r2SCAN+rVV10 run on hexagonal In3PO4 [P63] finished: formation energy = -1.67 eV/atom
PET-OMAD-S (machine-learned potential) run on orthorhombic Al3As2Sb [Imm2] finished: formation energy = -0.31 eV/atom
DFT-PBEsol run on CaIn2Sn [P4/mmm], wavelength: 532, thickness: 10 finished: least plasma energy over polarisations = 7.51 eV, reflectance at 532 nm = 77 %, plasmonic quality −ε1/ε2 at 532 nm = 1.39, lightness L* = 91, redness a* = 1, yellowness b* = 1
DFT-r2SCAN run on rhombohedral GaAlAs2 [R3m] finished: density = 4.49 g/cm³, energy above competing phases = 1 meV/atom, cohesive energy = 3.58 eV/atom
DFT-PBEsol run on trigonal CdHgTe2 [P3m1] finished: lowest optical phonon at the zone centre (negative if imaginary) = 22.14 cm⁻¹
PET-OMat-S (machine-learned potential) run on rhombohedral PdNiSi4 [R-3m] finished: elastic constant C44 = 27.83 GPa, Poisson's ratio (Hill average) = 0.388, longitudinal speed of sound in a polycrystal = 5.815 km/s, transverse speed of sound in a polycrystal = 2.489 km/s, elastic Debye temperature = 340.8 K
DFT-HSE06 run on orthorhombic LiNdGeO4 [Pbcn] finished: volume = 11.7 Å³/atom [measured: volume = 11.72 Å³/atom (diffraction)]
r2SCAN+U run on orthorhombic Fe4SiO5(PO4)F [Pmn21] finished: largest atomic moment = 3.84 μB, magnetisation = 0.00 T, lead of parallel spins over the best other order = -53 meV per magnetic atom
r2SCAN+rVV10 run on hexagonal Na4AgAuBi2 [P-6m2] finished: magnetic moment = 0.00 μB/atom
DFT-r2SCAN run on orthorhombic ZrP2 (zirconium diphosphide) [Pnma] finished: width of the hyperbolic range of photon energy = 0.00 eV, chroma C* = 3, lightness L* = 74, redness a* = 0.00, yellowness b* = -3, least plasma energy over polarisations = 1.57 eV
HSE06@PBE run on monoclinic Na3Y2LuS6 [C2/m] finished: calculated band gap = 3.32 eV
DFT-r2SCAN run on monoclinic Li2PbO3 (lithium metaplumbate) [C2/c] finished: bulk modulus = 92 GPa
DFT-HSE06 run on rhombohedral Bi2Te2S [R-3m], +1.6% biaxial strain in the (0001) plane, other dimensions held finished: calculated smallest direct gap = 0.401 eV [measured: unstrained Bi2Te2S (R-3m): band gap = 0.22 eV (polycrystal, from the Seebeck coefficient against temperature)]
r2SCAN+rVV10 run on orthorhombic K2CuGaP2 [Ibam] finished: magnetic moment = 0.00 μB/atom
PBE+D3 run on beta-cristobalite SiO2 [I-42d] finished: electron effective mass = 0.55 m_e [measured: SiO2 (amorphous): electron mass = 0.5 m_e (film, tunnelling effective mass, thermally grown thin oxide, Fowler-Nordheim tunnelling)]
DFT-HSE06 run on tetragonal lithium metaborate finished: calculated band gap = 9.20 eV [measured: LiBO2 (P21/c): optical gap = 7.56 eV (vacuum-UV transmission cutoff)]